Calculated properties

Q: What does r2SCAN meta-GGA give for Al1 Ge3 Sr2 (Pnma, #62)?
A: The strontium 4d density of states at the Fermi energy per eV per strontium atom is 0.20, the aluminum 3p density of states at the Fermi energy per eV per aluminum atom is 0.030, the germanium 4s density of states at the Fermi energy per eV per germanium atom is 0.003 and the germanium 4p density of states at the Fermi energy per eV per germanium atom is 0.26.

Q: What does r2SCAN meta-GGA give for Cu2 Fe2 O5 S2 Sr3 (I4/mmm, #139)?
A: The in-plane (ab) hole effective mass is 0.95 m₀.

Task: estimate the r2SCAN meta-GGA result for Mn4 S3 Se2 (C2/m, #12) (remark: metallic, and in good metals electrons carry most of the heat).
Answer: bulk modulus divided by modulus of rigidity 1.87, vl 4.72 km/s, shear-wave speed cs 2.64 km/s, average sound velocity 2.94 km/s, characteristic Debye temperature Θ 328 K and minimal lattice thermal conductivity (k_min) 0.78 W/(m K)

Task: estimate the r2SCAN+rVV10 result for Cu2 K2 Np1 Se4 (C2/m, #12).
Answer: VBM-referenced center of mass of the occupied Np 5f partial DOS -1.27 eV, occupation n_4p per Se atom 4.8 and VBM-referenced center of mass of the occupied Se 4p partial DOS -3.06 eV

Task: estimate the r2SCAN+rVV10 shifted to the HSE06 gap result for Ag1 In2 Na1 S4 (I-4, #82).
Answer: ordinary index no at 589 nm (E ⊥ c) 2.45 and index of refraction along c at a wavelength of 589 nm 2.43

Q: What does r2SCAN shifted to the HSE06 gap give for B6 Cd1 O18 Sr6 Zr1 (R-3, #148)?
A: The direct absorption onset at α = 1 μm⁻¹ is 6.11 eV, the computed absorption onset energy minus bandgap is 0.19 eV, the direct absorption onset at α = 10 μm⁻¹ is 6.21 eV, the 589 nm absorption coefficient due to k-conserving transitions is 0.00 per μm and the limiting efficiency of a 0.5-micrometre-thick solar cell based on the direct absorption spectrum is 0.0 %.

Q: What does r2SCAN meta-GGA give for KSiF5 (Imm2)?
A: The ΔE_hull is 35 meV/atom, the cohesive energy Ec is 4.79 eV atom⁻¹ and the volumetric mass density is 2.30 g/cc.

Task: estimate the r2SCAN+rVV10 result for Cd1 Cl6 Rb2 Sn1 (R-3, #148).
Answer: n-type DOS effective mass 0.85 m₀, CB effective density of states at 300 K 2e+19 cm^-3, spacing of the two lowest CBs 1.67 eV, hole eff. mass 0.84 m₀, density-of-states mass md* for holes 2.7 m₀ and VB effective density of states at 300 K 1.1e+20 cm^-3

Task: estimate the r2SCAN + SOC result for Cu1 Pb1 Y1 (P6₃mc, #186) (remark: The undoped crystal's own electrons and holes change the coefficient by 10 μV/K or more up to 10²⁰ per cm³ at 300 K, up to 10²⁰ at 600 K and up to 10²¹ at 900 K, and the second set's often at heavier doping and lower temperature too. Those values, of which some even have their sign reversed, hang on the overlap, and on giving electrons and holes the same relaxation time. r2SCAN can close a real gap. HSE06 gives these bands no gap).
Answer: thermopower of the undoped material at 300 K assuming DOS-proportional scattering 7 μV/K, thermopower of the undoped material at 600 K assuming DOS-proportional scattering 21 μV/K and thermopower of the undoped material at 900 K assuming DOS-proportional scattering 25 μV/K

Task: estimate the r2SCAN meta-GGA result for Ag4 Au5 Pd1 (P-1, #2).
Answer: density of electronic states at εF 0.28 per eV per atom

Q: What does r2SCAN meta-GGA give for SrPdCuSb2 (I-4m2)?
A: The unscreened free-carrier plasma energy ħω_p is 4.23 eV, the lowest unscreened intraband plasma energy over electric-field directions is 4.06 eV, the lowest plasmon energy is 13.18 eV, the −ε′/ε″ (633 nm) is 0.05 and the solar absorptance αs (opaque) is 50 %.

Q: What does r2SCAN+U+rVV10 give for Cr2 F12 Mg1 (P-1, #2)?
A: The stiffness coefficient c44 is 14.5 GPa, the stiffness coefficient c55 is 8.6 GPa, the stiffness coefficient c66 is 20.2 GPa, the stiffness coefficient c14 is -4.3 GPa, the stiffness coefficient c15 is 2.2 GPa and the stiffness coefficient c16 is -0.5 GPa.

Q: What does r2SCAN meta-GGA give for Ba2LuRhO6 (Fm-3m)?
A: The first-neighbor distance r(Rh–O) is 1.96 angstrom, the first-neighbor distance r(Lu–O) is 2.17 angstrom and the first-neighbor distance r(Ba–O) is 2.92 angstrom.

Task: estimate the DD-RSH-CAM result for Al on Mg's site in MgZnSe2 (P-4m2) (remark: further charges may be stable).
Answer: ε(0/+1) − Ev 3.69 eV and Ec − ε(0/+1) 0.04 eV

Task: estimate the r2SCAN+D3(BJ) result for Sb2 Se2 Te1 (R-3m, #166) (uniaxial strain ∥ [11-20]: -3%).
Answer: lowest zone-center optical phonon frequency (negative if imaginary) 42.43 1/cm

Task: estimate the r2SCAN meta-GGA result for Y3SiO (Pnma) (remark: the magnetic order is undecided).
Answer: max. atomic moment 0.13 Bohr magnetons, μ_0M_s 0.11 T and magnitude of the spin polarization at the Fermi level 24 %

Q: What does r2SCAN+rVV10 give for cubic GaP(110) on an orthorhombic Si₂N₂O(110) substrate?
A: The work of separation per unit area is 0.94 J/m², the minimum distance across the interface d_min is 1.76 angstrom and the interfacial dipole shift is -0.18 eV.

Task: estimate the r2SCAN meta-GGA result for C1 Hf4 S5 (C2/m, #12).
Answer: bulk modulus K 88 GPa

Task: estimate the r2SCAN+rVV10 result for a BN/antimonene heterobilayer.
Answer: Eb 13.1 meV Å⁻², interlayer distance 3.69 angstrom and dipole-induced potential step at the interface -0.234 eV

As measured, HoIr2 (Fd-3m) has a volume of 17.51 Å³/atom (diffraction).
Task: estimate the r2SCAN meta-GGA result for HoIr2 (Fd-3m).
Answer: volume per atom 18 Å^3/atom

Q: What does r2SCAN+rVV10 give for bischofite (MgCl₂·6H₂O)?
A: The Vzz(Mg) is 0.141 ×10²¹ V/m², the asymmetry parameter of the electric field gradient at Mg is 0.15, the Mg quadrupolar coupling constant CQ (absolute value) is 0.678 MHz, the highest NQR transition frequency for Mg is 0.202 MHz, the Vzz(Cl) is 2.27 ×10²¹ V/m² and the asymmetry parameter of the electric field gradient at Cl is 0.05.

Task: estimate the EAM (force field) result for B2 CoFe (Pm-3m, #221) ((111) in-plane biaxial strain of -2%).
Answer: E_strained − E_unstrained 12.03 meV/atom and mean biaxial stress (tension positive) -8.721 GPa

Q: What does DFT-LDA give for Ba2 O6 Sc1 Sn1 (Fm-3m, #225)?
A: The volume per atom is 14 Å^3/atom.

Task: estimate the r2SCAN meta-GGA result for Ag5 Sc4 Y1 (P4/mmm, #123).
Answer: average net Bader charge per Y atom 1.56 e, average net Bader charge per Sc atom 1.55 e and average net Bader charge per Ag atom -1.55 e

Q: What does r2SCAN meta-GGA give for C2 Sb1 Y3 (P6₃/mmc, #194)?
A: The volume-normalized absorption cross section of a small nanosphere in water (400–700 nm) is 21 μm²/μm³ and the volume-normalized absorption cross section of a small nanosphere in water (700–1350 nm) is 8.5 μm²/μm³.

Q: What does r2SCAN+rVV10 with HSE06 band edges give for tetragonal Mo₂N(101)/rhombohedral YOF(0001) (remark: this method failed a lab check: a barrier's change between two metals on one substrate)?
A: The φBn is 1.91 eV and the φBp is 4.75 eV.

Task: estimate the r2SCAN + SOC result for electrons in KNaThF6 (P-3) (remark: The electrons are so heavy that they may hop rather than move in bands, which the calculation assumes).
Answer: maximum power factor divided by relaxation time at 300 K 1.9 ×10¹⁰ W/(m K² s), maximum power factor divided by relaxation time at 600 K 1.8 ×10¹⁰ W/(m K² s) and maximum power factor divided by relaxation time at 900 K 1.6 ×10¹⁰ W/(m K² s)

Q: What does r2SCAN meta-GGA give for Ag2 O4 Pt1 (C2/m, #12)?
A: The mean Bader atomic volume of silver is 16.9 Å^3, the mean Bader atomic volume of platinum is 11.8 Å^3 and the mean Bader atomic volume of oxygen is 11.2 Å^3.

Q: What does r2SCAN meta-GGA give for Li3GdP2 (P-3m1) (at 300 K)?
A: The 3rd-order/2nd-order force ratio in percent for thermal displacements with classical statistics is 19, the four-phonon scattering as a percentage of all scattering of heat-carrying phonons is 9 and the coherences' conductivity κC as a percentage of total lattice thermal conductivity is 7.

Q: What does r2SCAN with HSE06 band edges give for N_O in Ba1 Ga1 Nd1 O4 (P2₁2₁2₁, #19) (Wyckoff 4a (0.16, 0.75, 0.47), at the chemical potential limit that most favors the defect)?
A: The E_form at the VBM (q = +3) is -2.04 eV, the E_form at the VBM (q = +2) is -1.22 eV, the E_form at the VBM (q = 0) is 2.32 eV and the E_form at the VBM (q = -1) is 4.53 eV.

Task: estimate the r2SCAN+rVV10 result for Cl2 Dy1 H1 (P6₃/mmc, #194).
Answer: formation energy per atom -2.1 eV atom⁻¹

Q: What does r2SCAN meta-GGA give for Sr2RhAu3In4 (P-4m2)?
A: The formation energy per atom is -0.6 eV atom⁻¹.